First-principles data

## MgZn5S4Se2 (P3m1), +2% biaxial strain in the (0001) plane
PBEsol+D3(BJ) results
mean atomic volume: 20.6 Å3/atom

## CsRb3Bi2O5 (Cm)
r2SCAN meta-GGA results
mean atomic volume: 25.6 Å3/atom

## Y4Al5Zn (Amm2)
HSEsol results
mean atomic volume: 21.8 Å3/atom

## V2Pd2Pt (Immm)
r2SCAN meta-GGA results
mean atomic volume: 14.4 Å3/atom

## zinc hexafluorostannate (ZnSnF6) (P312)
PET-MAD-S 1.6 (machine-learned potential) results
mean atomic volume: 12.7 Å3/atom
expt.: ZnSnF6 (R-3): volume = 13.55 Å³/atom (diffraction)

## Cd3S2Se (Immm), P = 1 GPa
HSE06 hybrid DFT results
mean atomic volume: 20.9 Å3/atom

## BaMgAu2 (Pnma)
r2SCAN meta-GGA results
mean atomic volume: 26.6 Å3/atom

## Sc6PuO12 (R-3)
r2SCAN meta-GGA results
mean atomic volume: 11.8 Å3/atom

## Sc0.233Y0.767Si (Cmcm), random alloy
r2SCAN meta-GGA results
mean atomic volume: 20.9 Å3/atom

## Ta2CN (P3m1)
r2SCAN meta-GGA results
mean atomic volume: 13.5 Å3/atom

## K3AuCl6 (P21/c)
r2SCAN+rVV10 results
mean atomic volume: 27.7 Å3/atom

## CaIr2Al2 (P4/nmm)
r2SCAN meta-GGA results
mean atomic volume: 18.0 Å3/atom

## ScTe3 (P21/m)
r2SCAN+rVV10 results
mean atomic volume: 29.9 Å3/atom

## NiPd2Zn3 (P4/mmm)
r2SCAN meta-GGA results
mean atomic volume: 13.2 Å3/atom

## Li2CaMgCl6 (R3)
r2SCAN meta-GGA results
mean atomic volume: 21.7 Å3/atom

## molybdenum (Mo) (Fd-3m)
r2SCAN meta-GGA results
mean atomic volume: 16.2 Å3/atom
expt.: Mo (Im-3m): volume = 15.57 Å³/atom (diffraction)

## GeSi3 (P-4m2), -0.75% biaxial strain in the (001) plane
DFT (PBEsol) results
mean atomic volume: 20.4 Å3/atom

## Ca2CuIn (P21/m)
r2SCAN meta-GGA results
mean atomic volume: 26.6 Å3/atom

## MnInSn2S5 (P21)
r2SCAN+rVV10 results
mean atomic volume: 24.1 Å3/atom

## TiW2Al6 (C222)
PET-MAD-S 1.6 (machine-learned potential) results
mean atomic volume: 15.5 Å3/atom

## Ru3CoNiGa5 (P4mm), at 8 GPa
r2SCAN meta-GGA results
mean atomic volume: 12.4 Å3/atom

## Rb2CeI4Cl2 (C2/m)
r2SCAN+rVV10 results
mean atomic volume: 39.1 Å3/atom

## LiCo2Si (Fm-3m)
DFT (PBEsol) results
mean atomic volume: 9.8 Å3/atom

## Cu2GaBS4 (I-4)
PET-OMAD-S (machine-learned potential) results
mean atomic volume: 15.9 Å3/atom

## CaFe2ScN3 (Cm)
r2SCAN meta-GGA results
mean atomic volume: 12.5 Å3/atom

## Cs2LiCoF6 (P-3m1)
PBE0-1/3 results
mean atomic volume: 17.3 Å3/atom

## RhCuAl4 (C2/m)
HSE06 hybrid DFT results
mean atomic volume: 14.2 Å3/atom

## dilithium metasilicate (Li2SiO3) (Cmc21)
r2SCAN+D3 results
mean atomic volume: 9.6 Å3/atom
expt.: volume = 9.83 Å³/atom (298 K, diffraction)

## Sr2Pd (C2/m)
r2SCAN+rVV10 results
mean atomic volume: 35.6 Å3/atom

## ruthenium ditelluride (RuTe2) (Pa-3)
r2SCAN+rVV10 results
mean atomic volume: 22.0 Å3/atom
expt.: volume = 21.75 Å³/atom (diffraction)

## La2RhGa8 (P4/mmm)
r2SCAN meta-GGA results
mean atomic volume: 20.4 Å3/atom

## simple hexagonal elemental silicon (P6/mmm)
PET-MAD-S 1.6 (machine-learned potential) results
mean atomic volume: 14.8 Å3/atom
expt.: Si (Fd-3m): volume = 20.02 Å³/atom (298 K, diffraction)